Task: estimate the DFT-r2SCAN result for LaPtCrO6 (P-31c).
Answer: largest spin moment within a sphere 1.30 μB

Q: What does DFT-r2SCAN give for O3 P1 Rb3 S1 (R3c, #161)?
A: The field gradient Vzz (O) is 8.15 ×10²¹ V/m², the field gradient's asymmetry (O) is 0.05, the quadrupole coupling size (O) is 5.04 MHz, the highest NQR line (O) is 1.51 MHz, the field gradient Vzz (S) is 14.8 ×10²¹ V/m² and the field gradient's asymmetry (S) is 0.00.

Task: estimate the r²SCAN+rVV10 result for C₂₂H₃₀CdCl₂N₁₀O₆S₂ (P1̄, #2).
Answer: field gradient Vzz (Cd) 2.21 ×10²¹ V/m², field gradient's asymmetry (Cd) 0.75, field gradient Vzz (S) 20.9 ×10²¹ V/m², field gradient's asymmetry (S) 0.18, quadrupole coupling size (S) 35.1 MHz and highest NQR line (S) 17.6 MHz

Q: What does r²SCAN+rVV10 with HSE06 band edges give for a Se monovacancy (V_Se) in Cd1 Se1 Te4 Zn4 (Imm2, #44) (under the most favorable growth conditions for the defect)?
A: The formation energy with Fermi level at valence band top (charge +2) is 0.52 eV, the formation energy with Fermi level at valence band top (charge +1) is 1.44 eV, the formation energy with Fermi level at valence band top (charge 0) is 1.45 eV, the formation energy with Fermi level at valence band top (charge -1) is 3.08 eV, the formation energy with Fermi level at valence band top (charge -2) is 4.74 eV and the formation energy with Fermi level at valence band top (charge -3) is 7.51 eV.

Task: estimate the DFT-r2SCAN result for Ba1 Ge1 Pd4 (C2/m, #12).
Answer: mean interband ε2 from 800 to 2500 nm 32

Q: What does DFT-PBEsol give for Fe substituting for Ga (next to 1 In, 1 S and 2 Se) in a sheet of InGa3Se3S (1 in 12)?
A: The electron affinity is 4.85 eV.

Task: estimate the DFT-PBEsol result for P1 Pd1 Sc1 (F4̄3m, #216).
Answer: bulk modulus 131 GPa

Q: What does DFT-r2SCAN give for Ge1 Hf1 Nb1 (I4/mmm, #139)?
A: The field gradient Vzz (Hf) is -16.5 ×10²¹ V/m², the field gradient's asymmetry (Hf) is 0.00, the quadrupole coupling size (Hf) is 1346 MHz, the highest NQR line (Hf) is 288 MHz, the field gradient Vzz (Nb) is 2.89 ×10²¹ V/m² and the field gradient's asymmetry (Nb) is 0.71.

Task: estimate the PET-OMat-S (machine-learned potential) result for Al3 Au5 (P4/mmm, #123).
Answer: lowest optical phonon at the zone centre (negative if imaginary) 22.32 cm⁻¹

Q: What does DFT-HSE06 give for Ba2 Bi1 Fe1 S5 (Pnma, #62)?
A: The volume is 27.3 Å³/atom.
In the lab, it shows a volume of 26.52 Å³/atom (293 K, diffraction).

Task: estimate the r²SCAN+U+rVV10 shifted to the HSE06 gap result for Cr2 Mo1 O8 (Cmm2, #35).
Answer: refractive index at 589 nm (along a) 2.70, refractive index at 589 nm (along b) 2.71 and refractive index at 589 nm (along c) 2.36

Task: estimate the DFT-HSE06 result for Al1 In1 Sc1 (F4̄3m, #216) (remark: without LO-TO splitting).
Answer: highest zone-center phonon frequency 302 cm-1

Q: What does DFT-r2SCAN give for Pt5TlAs (P4/mmm)?
A: The mean Bader basin volume (Pt) is 17.9 Å³, the mean Bader basin volume (Tl) is 15.6 Å³ and the mean Bader basin volume (As) is 12.4 Å³.

Task: estimate the r²SCAN with HSE06 band edges result for C on N's site in SrMg3SiN4 (I41/a) (site 16f at 0.05 0.08 0.2).
Answer: unpaired electrons (charge +1) 2, unpaired electrons (charge 0) 1 and unpaired electrons (charge -1) 0.00

Task: estimate the r²SCAN+rVV10 result for triniobium octachloride (P3̄m1, #164).
Answer: bulk modulus 34 GPa

Task: estimate the strained cells' stresses (r²SCAN+rVV10) result for Ge1 In1 Te3 (P3̄1m, #162) (temperature: 900, carriers: electrons, doping: 19).
Answer: longitudinal modulus, as AMSET was given it 47 GPa

Q: What does DFT-r2SCAN give for Suzuki phase Li₆MgBr₈?
A: The strongest infrared line is 158 cm⁻¹, the strength of the strongest infrared line is 3786 km/mol per formula unit, the strength per volume of all the infrared lines is 14.27 km/mol per Å³, the share of the strongest infrared line in the strength of all is 80 % and the highest vibration at Γ, without the longitudinal shift is 356 cm⁻¹.

Q: What does HSE06 with spin–orbit coupling give for electrons in the conduction band of Nb3 O24 P6 Rh1 (R3, #146) (remark: The electrons are so heavy that they may hop rather than move in bands, which the calculation assumes)?
A: The Seebeck coefficient at 900 K (doping 1e+18 per cm³) is -796 μV/K, the Seebeck coefficient at 900 K (doping 1e+19 per cm³) is -598 μV/K, the Seebeck coefficient at 900 K (doping 1e+20 per cm³) is -399 μV/K and the Seebeck coefficient at 900 K (doping 1e+21 per cm³) is -199 μV/K.

Q: What does r²SCAN with spin–orbit coupling give for electrons in the conduction band of anti-Ruddlesden–Popper Ca₄As₂O (I4/mmm, #139)?
A: The highest power factor over relaxation time (300 K) is 2.9 ×10¹⁰ W/(m K² s), the highest power factor over relaxation time (600 K) is 7.8 ×10¹⁰ W/(m K² s) and the highest power factor over relaxation time (900 K) is 14 ×10¹⁰ W/(m K² s).

Q: What does DFT-PBEsol give for indium oxide (C2/m, #12)?
A: The mean electron effective mass is 0.12 m_e.
Measurements on In2O3 (Ia-3) find an electron mass of 0.3 m_e (density-of-states).

Task: estimate the DFT-r2SCAN result for Ga2 Se1 Si1 (I4̄2d, #122).
Answer: percent change of axes for 1 percent of volume (a) 0.34 and percent change of axes for 1 percent of volume (c) 0.32

Task: estimate the r²SCAN with HSE06 band edges result for a N substitutional on S (N_S) in P2 S6 Sr2 (P2₁/c, #14) (Wyck. 4e, frac. coords [0.09, 0.2, 0.94]).
Answer: zero phonon line (electron capture at charge 0) 3.00 eV, relaxation energy (electron capture at charge 0) 0.98 eV, mean phonon energy (electron capture at charge 0) 47 meV, classical barrier to nonradiative capture (electron capture at charge 0) 1.05 eV, emission peak if radiative (electron capture at charge 0) 2.03 eV and emission width at 300 K (electron capture at charge 0) 0.60 eV

Task: estimate the r²SCAN+rVV10 result for Ac1 Br1 Si1 (R3̄m, #166).
Answer: states at Fermi level with spin-orbit coupling 0.29 per eV per atom

Task: estimate the DFT-r2SCAN result for Al3 Fe1 Si2 (Pbcn, #60).
Answer: mean Bader charge (Fe) -2.77 e, mean Bader charge (Al) 1.72 e and mean Bader charge (Si) -1.19 e